RuB [P-6m2]; AM05; volume: 9.9 A^3/atom
MoNb2ReSe8 [P3m1, No. 156], (0001) plane strained biaxially by -3%; rVV10; volume: 21.1 A^3/atom
CuInRhZr [F-43m, No. 216]; DFT-r2SCAN; volume: 16.8 A^3/atom
Br2I2MoO [C2/m, No. 12], (001) plane strained biaxially by +1.5%; r2SCAN+rVV10; volume: 28.4 A^3/atom
CdMg5O6 [C2/m, No. 12]; DFT-r2SCAN; volume: 10.0 A^3/atom
Zr10AuBi6 [P-31m]; DFT-r2SCAN; volume: 23.3 A^3/atom
SiSn [P63mc, No. 186]; r2SCAN+D3(BJ)+SOC; volume: 26.8 A^3/atom
Cl4F3Mn2Rb3 [Imm2, No. 44]; r2SCAN+U; volume: 23.3 A^3/atom
CdI2-type vanadium(IV) telluride; HSE06+D3(BJ); volume: 23.8 A^3/atom; vs experiment: VTe2 (C2/m): volume 24.47 Å³/atom (diffraction)
BeNaSb [P63/mmc, No. 194]; MS0; volume: 23.2 A^3/atom; vs experiment: volume 23.10 Å³/atom (diffraction)
Cu2F6Rb3 [I4/mmm, No. 139]; DFT-r2SCAN; volume: 16.7 A^3/atom
NiPdV4 [Cmmm, No. 65], (001) plane strained biaxially by -1.5%; DFT-r2SCAN; volume: 12.8 A^3/atom
Mg2O3Sc [Immm, No. 71]; DFT-r2SCAN; volume: 10.1 A^3/atom
B6Nb2Sc [P6/mmm, No. 191]; DFT-r2SCAN; volume: 9.4 A^3/atom
KTlTcF6 [P-31c]; DFT-r2SCAN; volume: 18.7 A^3/atom
In3TaTi4 [I4/mmm, No. 139]; DFT-r2SCAN; volume: 18.4 A^3/atom
CsCl-type HfRu, uniaxial [111] strain of +3%; BLYP; volume: 17.9 A^3/atom; vs experiment: unstrained HfRu (Pm-3m): volume 16.77 Å³/atom (diffraction)
CuO3Y [Pnma, No. 62]; DFT-r2SCAN; volume: 11.3 A^3/atom
BGeMo2 [P63/mmc, No. 194]; DFT-PBEsol; volume: 13.3 A^3/atom
C6K3N12PbTi2 [R3, No. 146]; DFT-r2SCAN; volume: 14.6 A^3/atom
O13Se4Ta2 [Pc, No. 7]; r2SCAN+rVV10; volume: 13.9 A^3/atom
BaHfZn4 [P6/mmm]; DFT-r2SCAN; volume: 21.9 A^3/atom
In2STe2 [Imm2, No. 44]; r2SCAN+rVV10; volume: 32.7 A^3/atom
Ge2Ti2W [P4/mbm, No. 127]; optB88-vdW; volume: 15.8 A^3/atom
GeS4Sc6Si [Pmmn, No. 59], (2,2) superlattice; DFT-PBEsol; volume: 18.0 A^3/atom
AlMnRuZr [F-43m, No. 216], uniaxial [001] strain of +1.6%; DFT-PBEsol; volume: 14.8 A^3/atom
Li2TiGeO5 [P4/nmm]; revPBE+D3; volume: 10.8 A^3/atom
NiO4Pt [P-3m1, No. 164], (2,2) superlattice; r2SCAN+rVV10; volume: 10.6 A^3/atom
C15H9BrN6O8 [P-1, No. 2]; r2SCAN+rVV10; volume: 10.5 A^3/atom
Au2Nb4PdPt8 [Cm, No. 8]; DFT-r2SCAN; volume: 16.0 A^3/atom
Al3InN4 [P3m1, No. 156], (0001) plane strained biaxially by +0.8%; WC; volume: 11.9 A^3/atom
B4CoTi [Pbam, No. 55]; DFT-r2SCAN; volume: 8.0 A^3/atom